DFT results

Q: What does PET-MAD-S 1.6 (machine-learned potential) give for 4H-ZnS in P63mc (-2% uniaxial strain along [1-100])?
A: The V/N is 19.4 A^3/atom.
When unstrained ZnS (4-layer polytype, P63mc) is measured, the volume is 19.81 Å³/atom (diffraction).

Task: estimate the PET-OMAD-S (machine-learned potential) result for In3GaAlSb5 in R3m (+1.5% shear strain between [0001] and [1-100]).
Answer: minimum optical phonon frequency ω_min at the Γ point (imaginary modes negative) 27.09 cm-1

Task: estimate the r2SCAN+rVV10 result for Au2 F8 Pt1 in #2 (for T = 300 K).
Answer: κ-weighted median phonon group velocity for transport along the most conductive direction 1.4 km/s and τ_median of heat carriers along the axis of largest κ 6.3 ps

Task: estimate the r2SCAN meta-GGA result for O6 Sb1 Sc1 Yb2 in #14.
Answer: Yb 5d orbital occupancy per atom 0.9, band center ε_5d − EF of occupied Yb states -6.56 eV, Yb 4f orbital occupancy per atom 13.8, Sc 3d orbital occupancy per atom 1.3 and band center ε_3d − EF of occupied Sc states -6.27 eV

Task: estimate the r2SCAN meta-GGA result for As1 N7 Pd4 in #146.
Answer: V/N 12.1 A^3/atom

Q: What does HSE06 hybrid DFT give for Ta on Cd's site in wurtzite CdSe in P63mc (remark: further charges may be stable)?
A: The ZPL position for electron capture by a center of charge +3 is 0.91 eV, the relaxation energy E_rel (electron capture, initial charge +3) is 0.28 eV, the mean phonon energy ħω for electron capture at q = +3 is 23 meV, the lower bound on the electron–phonon coupling strength (Huang–Rhys S) for electron capture at defect charge +3 is 12.2, the classical barrier for nonradiative electron capture in the +3 charge state is 0.35 eV and the emission peak energy for radiative electron capture in charge state +3 is 0.63 eV.

Q: What does r2SCAN meta-GGA give for the Ca2 Si1 Zn3 (001) surface in #69 (2 Zn termination above ZnSi)?
A: The electron work function is 3.72 eV.

Task: estimate the HSE06 hybrid DFT result for the zinc orthoarsenate (010) surface in #14 (half a layer of Zn termination above O, from the bulk band edges).
Answer: valence band maximum below the vacuum level 8.31 eV

Task: estimate the HSE06 hybrid DFT result for H incorporated on the O sublattice in monoclinic zirconium oxide in #14 (site multiplicity 4, Wyckoff letter e, coordinates 0.43 0.17 0.66).
Answer: ZPL for capture of a valence-band hole (initial charge state 0) 4.89 eV, lattice relaxation energy for hole capture by the 0 charge state 0.88 eV, average phonon energy for hole capture in charge state 0 69 meV, S (Huang–Rhys, lower bound) for h⁺ capture at q = 0 12.7, classical energy barrier for hole capture by multiphonon emission at charge 0 4.57 eV and vertical emission energy for radiative hole capture by the 0 state 4.01 eV

Task: estimate the r2SCAN meta-GGA result for Be2 Dy2 Ge1 O7 in #113.
Answer: Dy 5d orbital occupancy per atom 1.1, centre of gravity of the occupied Dy 5d states with respect to the top of the valence band -2.25 eV, Ge 4s orbital occupancy per atom 0.5, centre of gravity of the occupied Ge 4s states with respect to the top of the valence band -7.13 eV, Ge 4p orbital occupancy per atom 1.0 and centre of gravity of the occupied Ge 4p states with respect to the top of the valence band -4.29 eV

Task: estimate the r2SCAN meta-GGA result for Al1 B4 Sc3 in #47.
Answer: R(450 nm) 41 %, R(550 nm) 42 %, R(633 nm) 42 % and R(650 nm) 42 %

Task: estimate the r2SCAN+SOC result for Bi4 Ga1 In5 N2 in #5.
Answer: heat of formation 0.11 eV per atom

Task: estimate the r2SCAN+U+rVV10 result for F4 Fe1 Ge1 in #15.
Answer: electron effective mass parallel to the layers 0.90 mₑ, electron density-of-states effective mass 1.5 mₑ, effective conduction band density of states (300 K) 4.5e+19 cm^-3, spacing of the two lowest conduction bands in the spin channel of the CBM 0.02 eV, hole effective mass mh* 15 mₑ and in-plane mh* 10 mₑ

Q: What does DFT (PBEsol) give for the Ni1 Sc6 Zn5 (010) surface in #65 (thickness t = 20.8 Å)?
A: The E_surf is 1.47 J/m^2.

Task: estimate the DFT (PBEsol) result for Cu4 Sn2 Sr1 in #140.
Answer: theoretical band gap Eg 0.00 eV

Task: estimate the r2SCAN+rVV10 result for C6H9N3S in P-1.
Answer: energy above the ground-state hull 179 meV/atom, energy of cohesion 4.53 eV per atom and theoretical density 1.46 g cm⁻³